Simulation summary

hybrid DFT (HSE06) run on RbTlS(110) slab [C2/m], 4.2 Å film finished: calculated minimum direct energy gap = 2.489 eV
DFT (PBEsol) run on SiO₂ [P6₃22], -2% uniaxial strain along [1-100] finished: calculated minimum direct energy gap = 5.601 eV [lab value: unstrained SiO2 (P42/mnm): optical gap 8.75 eV (single crystal, 290 K, optical absorption threshold)]
DFT-LDA run on MgGeO₃ [C2/m], on the lattice of MgSiO3 finished: calculated minimum direct energy gap = 3.331 eV [lab value: unstrained MgGeO3 (Pbca): optical gap 5.68 eV (polycrystal, 295 K, diffuse reflectance)]
r²SCAN0 run on La6Cu2SiGeSe14 [P3] finished: calculated minimum direct energy gap = 3.502 eV
M06-SX run on RbKPb₂P₂ [P3m1], on the lattice of RbKPb2As2 finished: calculated minimum direct energy gap = 1.086 eV
DFT (PBEsol) run on Ca₃SnSe₄ [P4/mmm], at 2 GPa finished: calculated minimum direct energy gap = 0.168 eV
BEEF-vdW run on BaCdO₂ [P3₁21], on the lattice of BaZnO2 finished: calculated minimum direct energy gap = 2.030 eV
hybrid DFT (HSE06) run on SrPbHf2O6 [Imm2], -2% uniaxial strain along [001] finished: calculated minimum direct energy gap = 4.802 eV